Simulation summary

Q: What does r2SCAN+rVV10 give for ScPSe3S [#2]?
A: The electrons per atom (filled shells, Sc 3d) is 1.6, the band centre from the valence band top (filled shells, Sc 3d) is -2.05 eV, the electrons per atom (filled shells, P 3p) is 2.9, the electrons per atom (filled shells, Se 4p) is 4.5, the band centre from the valence band top (filled shells, Se 4p) is -2.27 eV and the electrons per atom (filled shells, S 3p) is 4.5.

Task: estimate the r2SCAN+rVV10 result for Rb4Y3ScS8 [#166].
Answer: energy above hull 9 meV/atom, cohesive energy 4.96 eV/atom and density 3.60 g/cm³

Task: estimate the r2SCAN+U result for ZnCrP2O7 [#14].
Answer: electrons per atom (filled shells, Zn 3d) 9.9, band centre from the valence band top (filled shells, Zn 3d) -6.56 eV, electrons per atom (filled shells, Cr 3d) 4.4, band centre from the valence band top (filled shells, Cr 3d) -1.60 eV, electrons per atom (filled shells, P 3p) 1.0 and band centre from the valence band top (filled shells, P 3p) -7.81 eV

Task: estimate the r2SCAN+rVV10 result for SrHgSn [P3m1].
Answer: density 7.39 g/cm³, cohesive energy 2.66 eV/atom and states at Fermi level 0.436 per eV per atom

Q: What does r2SCAN meta-GGA give for LaYGaAl [#216]?
A: The mean Bader basin volume (La) is 24.4 Å³, the mean Bader basin volume (Y) is 18.2 Å³, the mean Bader basin volume (Ga) is 28.5 Å³ and the mean Bader basin volume (Al) is 29.6 Å³.

Task: estimate the SevenNet-0 (machine-learned potential) result for SrSi2 [#129].
Answer: volume 23.1 Å³ per atom
Measurements on SrSi2 (P4332) find a volume of 23.26 Å³/atom (diffraction).

Task: estimate the HSE06 + SOC result for InAs0.9375P0.0625/InAs0.625P0.375 on InAs(001).
Answer: electron barrier from the first layer into the second 0.140 eV, hole barrier from the first layer into the second 0.077 eV, theoretical first layer's gap 0.340 eV and theoretical second layer's gap 0.558 eV

Task: estimate the r2SCAN+rVV10 result for Sc5Sb4Te [#87].
Answer: unscreened plasma energy of free electrons 3.22 eV, lowest plasmon 15.94 eV, sunlight absorbed by an opaque piece 58 %, daylight through a 10 nm film 31 %, width of hyperbolic range 0.00 eV and mean interband ε2 from 800 to 2500 nm 9.4

Task: estimate the HSE06 + SOC result for Al0.0625Ga0.9375Sb/In0.25Al0.75As0.3125Sb0.6875 on GaSb(001).
Answer: electron barrier from the first layer into the second 0.344 eV, hole barrier from the first layer into the second 0.434 eV, theoretical first layer's gap 0.640 eV and theoretical second layer's gap 1.419 eV

Task: estimate the r2SCAN+rVV10 result for SnO2(110) (P4_2/mnm) with a ScRh3(110) (Pm-3m) overlayer (remark: this method failed a lab check: work of separation).
Answer: work of separation 2.20 J/m²

Q: What does SOGGA11 give for C substituting for As (site 2 of 3) in In6N2PAs3 [P1] (1 in 6)?
A: The substitution energy is 2.74 eV.

Task: estimate the r2SCAN meta-GGA result for the (20-1) surface of TiTa5C4 [C2/m] (ending in half a plane of Ta over 2 C).
Answer: tensile surface stress averaged over directions 3.5 N/m